Simulation summary

At the r²SCAN level, K$_2$O$_2$ (space group Cmce) shows an elastic modulus c$_{44}$ of 18.6 GPa, an elastic modulus c$_{55}$ of 19.2 GPa and an elastic modulus c$_{66}$ of 14.8 GPa.
At the r²SCAN level, GaSc$_5$N$_6$ (space group P2/m) shows an aggregate shear-wave velocity V$_S$ of 5.571 km/s and a θ$_D$^el of 821.3 K.
At the r2SCAN+rVV10 with HSE06 band edges level, the TiO$_2$ (100) (P4$_2$/mnm)/cubic CrN (100) heterojunction shows an E$_v$(TiO$_2$) - E$_v$(CrN) of -1.97 eV and an E$_c$(TiO$_2$) - E$_c$(CrN) of -0.21 eV.
At the r²SCAN level, GaCo$_2$Fe$_8$ (100) (space group C2/m) shows an electron work function of 4.40 eV.
At the r2SCAN+rVV10 level, BiCdCs (space group P4/nmm) shows a plasma energy ħω_p of 1.31 eV, an rms electron group velocity at E$_F$ of 4.34 ×10⁵ m/s, a product of resistivity and mean free path of 145 ×10⁻¹⁶ Ω m², a smallest principal plasma frequency of 0.27 eV, a maximum plasma frequency of 1.60 eV and a ρ × λ (best axis) of 99.2 ×10⁻¹⁶ Ω m².
According to r²SCAN, Mn$_2$WB$_4$ (011) (space group Immm) (terminated by half a layer of W, with Mn beneath) has a scalar surface stress ½ Tr f (positive if tensile) of 1.0 N/m.
According to r²SCAN, CoMn$_3$B$_4$ (space group Pm) has an orbital-resolved DOS at E$_F$ for Mn 3d (eV⁻¹ per Mn atom) of 0.51, an orbital-resolved DOS at E$_F$ for Co 3d (eV⁻¹ per Co atom) of 0.62 and an orbital-resolved DOS at E$_F$ for B 2p (eV⁻¹ per B atom) of 0.073.
According to GW (G₀W₀@HSE06), beta-GaSe (at 1 GPa) has a theoretical direct gap E$_g$,dir of 2.441 eV. Experimentally, GaSe (P63/mmc) at ambient pressure has a smallest direct gap of 1.97 eV (powder, diffuse reflectance).
At the r2SCAN+rVV10 level, InSiTe$_3$ (space group P6$_3$/mcm) shows a net magnetization of 0.00 μB/atom.
According to r²SCAN, ZnBa$_2$N$_2$ (space group I4/mmm) has an electric field gradient V$_{zz}$ at Ba of 16.1 ×10²¹ V/m², an asymmetry parameter of the electric field gradient at Ba of 0.00, a magnitude of e²qQ/h at the Ba site of 92.0 MHz, a Ba NQR frequency ν$_{NQR}$ (highest line) of 46.0 MHz, an electric field gradient V$_{zz}$ at Zn of -20.5 ×10²¹ V/m² and an asymmetry parameter of the electric field gradient at Zn of 0.00.
According to HSE, Mg$_7$Si$_8$O$_{24}$ (space group C2/m) has an ε$_∞$ of 2.48, an optical refractive index of 1.58, a refractive index anisotropy (Δn) of 0.021, a reflectivity below the band gap of 0.050 and an electronic polarizability α$_e$ of 35.6 Å³ per formula unit.
At the r²SCAN level, the (0001) surface of 3R-CaSi2 (space group R-3m) (ending in Ca over Si and, on the other side, ending in Si over Si) shows an average surface energy of the two slab faces of 1.47 J m-2 and an average tensile surface stress (τ$_{11}$ + τ$_{22}$)/2 of 0.0 N/m.